DFT results

Formula; Symmetry; Case; Theory; Remark; Calculated band gap [eV]; experiment
Y-Pt-Ag compound YPtAg2; I4/mmm, No. 139; (100) slab, film 4.0 angstroms in thickness; N12; -; 0.00; -
bismuth dioxide; Pna2_1, No. 33; -; hybrid DFT (HSE06); -; 2.31; BiO2 (monoclinic, C2/c): optical gap = 2.0 eV (powder, UV-Vis diffuse reflectance)
alpha-PbO2-type silica; -; -; DD-RSH-CAM; -; 9.93; SiO2 (phase not stated): band gap = 9.0 eV (300 K)
As2SbSr4; I-42d, No. 122; -; hybrid DFT (HSE06); -; 0.00; -
strontium magnesium fluoride; P2_1, No. 4; -; optB88-vdW; -; 6.82; -
Ag2HgSnS4 (silver mercury tin sulfide); I-42m, No. 121; -; hybrid DFT (HSE06); -; 0.96; Ag2HgSnS4 (orthorhombic): band gap = 1.38 eV (298 K)
KAs2 (potassium arsenide); C2/m, No. 12; (010) slab, film 10.9 angstroms in thickness; HISS; -; 0.76; -
Rh-Cu-Ag compound RhCuAg; P4/nmm, No. 129; -; DFT (r2SCAN); -; 0.00; -
D019 Fe3Ga; -; uniaxial [0001] strain of +2%; DFT (PBEsol); -; 0.00; -
Ce-Rh-Bi compound Ce2Rh3Bi5; Cmc2_1, No. 36; -; hybrid DFT (HSE06); -; 0.00; -
PbMoF6 (lead molybdenum fluoride); P312, No. 149; uniaxial [0001] strain of -3%; DFT (r2SCAN); -; 0.39; -
ZrWN (zirconium tungsten nitride); P31m, No. 157; -; hybrid DFT (HSE06); -; 0.00; -
Ge2O7V2; C2/c, No. 15; -; r²SCAN+U; -; 1.96; -
cubic perovskite praseodymium aluminate; -; -; hybrid DFT (HSE06); 4f levels left out; 4.34; -
silver thiophosphate; Pmn2_1, No. 31; biaxially strained by +0.5% in the (100) plane; evGW0@r²SCAN; -; 2.17; unstrained Ag3PS4 (Pmn21): band gap = 2.43 eV (powder, diffuse reflectance)
hexagonal perovskite Ba5O15Ta4; -; uniaxial [1-100] strain of +1.6%; r²SCAN50; -; 7.89; unstrained Ba5O15Ta4 (P-3m1): band gap = 4.5 eV (powder, diffuse reflectance)